Computed values

When unstrained BaS (Fm-3m) is measured, the highest zone-centre phonon is 150 cm⁻¹ (infrared reflection TO mode). PBE+D3(BJ) gives rocksalt barium monosulfide (space group Fm-3m) ((001) biaxial strain, ε = +0.8%) (remark: without LO-TO splitting) a top zone-centre optical mode of 157 cm⁻¹.
As measured, unstrained MgAl2O4 (cubic spinel, Fd-3m) has a highest zone-centre phonon of 782 cm⁻¹ (single crystal, Raman spectroscopy). GGA-PBEsol predicts that MgAl2O4 spinel (space group Fd-3m) (-4.5% biaxial strain in the (001) plane) (remark: without LO-TO splitting) has a top zone-centre optical mode of 779 cm⁻¹.
r²SCAN gives rhombohedral KNaO$_{2}$C$_{2}$N$_{2}$ (space group R3m) (remark: without LO-TO splitting) a top zone-centre optical mode of 2322 cm⁻¹.
Experiment gives LiNbO3 (R-3) a highest zone-centre phonon of 738 cm⁻¹ (powder, Raman scattering). GGA-PBEsol predicts that trigonal lithium metaniobate (remark: without LO-TO splitting) has a top zone-centre optical mode of 877 cm⁻¹.
PET-MAD-S 1.6 (machine-learned potential) gives cubic Ta-Be compound TaBe$_{2}$ (space group Fd-3m) (remark: without LO-TO splitting) a top zone-centre optical mode of 616 cm⁻¹.
Experimentally, unstrained InSe (γ (3R), R3m) has a highest zone-centre phonon of 225 cm⁻¹ (single crystal, A1 nonpolar mode, Raman scattering). GGA-PBEsol gives cubic indium(II) selenide (space group Fm-3m) (same cell size and shape as InTe) (remark: without LO-TO splitting) a top zone-centre optical mode of 25 cm⁻¹.
r²SCAN gives orthorhombic scandium tungsten oxide (Sc$_{2}$WO$_{6}$) (space group P2$_{1}$2$_{1}$2$_{1}$) (remark: without LO-TO splitting) a top zone-centre optical mode of 845 cm⁻¹.
r²SCAN+rVV10 predicts that monoclinic zirconium titanium sulfide (ZrTi$_{2}$S$_{6}$) (space group P2$_{1}$/m) (remark: without LO-TO splitting) has a top zone-centre optical mode of 375 cm⁻¹.